Values from experiment

In the laboratory, YB6 (Pm-3m, Z = 1, single crystal, X-ray diffraction) shows a cell volume V of 69 Å³.

According to lab measurements, C2N3 (Cmce, Z = 8, 150 K, diffraction) has a cell volume V of 568 Å³.

In the laboratory, AgAsF7 (Pnma, Z = 4, diffraction) shows a cell volume V of 523 Å³.

In the laboratory, AuEr (CsCl type, Pm-3m, Z = 1, 298 K) shows a cell volume V of 44 Å³.

According to lab measurements, Cr2FeS4 (Fd-3m, Z = 8, diffraction) has a cell volume V of 999 Å³.

According to lab measurements, CaCl2(H2O)6 (antarcticite, P321, Z = 1) has a cell volume V of 212 Å³.

According to lab measurements, KBe2BO3F2 (R-3c, hexagonal axes, 54 atoms per cell, 298 K, diffraction) has a cell volume V of 635 Å³.

According to lab measurements, UBN (Cmcm, Z = 4, diffraction) has a cell volume V of 141 Å³.

According to lab measurements, TaCr2 (C14, P63/mmc, Z = 4) has a cell volume V of 169 Å³.

In the laboratory, Au3Cu (cubic, ordered, Pm-3m, Z = 1) shows a cell volume V of 63 Å³.

In the laboratory, GdIr2Si2 (I4/mmm, Z = 2, X-ray diffraction) shows a cell volume V of 164 Å³.

In the laboratory, C3H6ON4 (P21/c, Z = 4, 292 K, diffraction) shows a cell volume V of 534 Å³.

In the laboratory, Pb5(VO4)3F (apatite, P63/m, 42 atoms per cell, powder, X-ray Guinier camera) shows a cell volume V of 648 Å³.

In the laboratory, NbCl3O (P42/mnm, 20 atoms per cell, diffraction) shows a cell volume V of 468 Å³.

In the laboratory, Co2TeO3F2 (Pnma, Z = 4, 293 K, diffraction) shows a cell volume V of 399 Å³.

According to lab measurements, ZnS (zincblende, F-43m, 8 atoms per cell, 300 K) has a cell volume V of 158 Å³.